r2SCAN+rVV10 gives Gd2ZnSb4 (P-4m2) a formation energy per atom of -0.80 eV per atom.
r2SCAN predicts that Gd2HfN3 (P-3m1) has a formation energy per atom of -1.85 eV per atom.
r2SCAN gives brannerite-type cadmium metavanadate a formation energy per atom of -2.30 eV per atom.
r2SCAN+rVV10 gives C30H24F8N4O8 (P-1) a formation energy per atom of -0.48 eV per atom.
r2SCAN+U gives Mn3F8 (P-1) a formation energy per atom of -2.79 eV per atom.
r2SCAN+rVV10 predicts that RbLaMnS3 (Cmcm) has a formation energy per atom of -1.80 eV per atom.
PET-OMAD-S (machine-learned potential) gives InB4PSb3As (P1) a formation energy per atom of 0.26 eV per atom.
r2SCAN predicts that cubic Laves phase ScIr2 has a formation energy per atom of -0.81 eV per atom. As measured, it has a formation enthalpy of -199 kJ/mol (by direct synthesis calorimetry).
PBEsol predicts that Hf3Au (P4/mmm) has a formation energy per atom of -0.32 eV per atom.
RPA@r2SCAN gives TiGeO4 (C2/m) (ordered, space group C2/m, 25% unlike pairs) a formation energy per atom of -2.47 eV per atom.
r2SCAN gives AcMg2In2 (I4/mmm) a formation energy per atom of -0.47 eV per atom.
AM05 gives NaHSe (sodium hydrogen selenide) (P21/m) a formation energy per atom of -0.64 eV per atom. In experiments on NaHSe (phase not stated), the formation enthalpy is -27.8 kcal/mol, or -0.402 eV/atom (298 K).
r2SCAN gives Ga4B3Sb7 (R3m) a formation energy per atom of 0.17 eV per atom.
r2SCAN gives KNO2 (Cm) a formation energy per atom of -0.98 eV per atom. When it is measured, the formation enthalpy is -370.2 kJ/mol (monoclinic, 298 K).
r2SCAN+rVV10 predicts that CsRbPo5 (Cm) has a formation energy per atom of -0.58 eV per atom.
r2SCAN predicts that Ba2BiHgO6 (R-3) has a formation energy per atom of -1.65 eV per atom.
r2SCAN gives a random alloy of Si0.109Ge0.891 (Fd-3m) a formation energy per atom of 0.00 eV per atom.
r2SCAN predicts that Zn2Ga4O7F (R3m) has a formation energy per atom of -1.90 eV per atom.
r2SCAN predicts that MgZrCo2 (P4/mmm) has a formation energy per atom of -0.11 eV per atom.
PET-MAD-S 1.6 (machine-learned potential) predicts that WS3 (Imma) has a formation energy per atom of -0.36 eV per atom.
r2SCAN+rVV10 predicts that ScAsTe (Pnma) has a formation energy per atom of -1.14 eV per atom.
r2SCAN gives a random mixed crystal of RuAl1−xGax (x = 0.767) (Pm-3m) a formation energy per atom of -0.42 eV per atom.
MACE-MPA-0 (machine-learned potential) gives NaCaIrH6 (P42/mmc) a formation energy per atom of -0.61 eV per atom.
PBEsol predicts that CdHgZn2Te2Se2 (P1) has a formation energy per atom of -0.42 eV per atom.